{"compound": "La3B2", "space_group": "P2_1/m", "method": "r2SCAN meta-GGA", "formation enthalpy [eV atom⁻¹]": -0.26}
{"compound": "Zn2In2S5", "space_group": "P-3m1", "method": "r2SCAN+rVV10", "formation enthalpy [eV atom⁻¹]": -0.72}
{"compound": "Ta2Zr4C3", "space_group": "P3m1", "method": "r2SCAN-L", "remark": "doubtful: it includes the strain energy of another functional's geometry", "formation enthalpy [eV atom⁻¹]": -0.63}
{"compound": "ordered Hf0.5Ti0.5O2", "space_group": "Cmmm", "lab value": "HfTiO4 (orthorhombic alpha-PbO2 type, disordered, Pbcn): formation enthalpy = -2034 kJ/mol (powder, 298 K, oxide-melt solution calorimetry with tabulated oxide enthalpies)", "method": "MS2", "remark": "doubtful: it includes the strain energy of another functional's geometry", "formation enthalpy [eV atom⁻¹]": -3.27}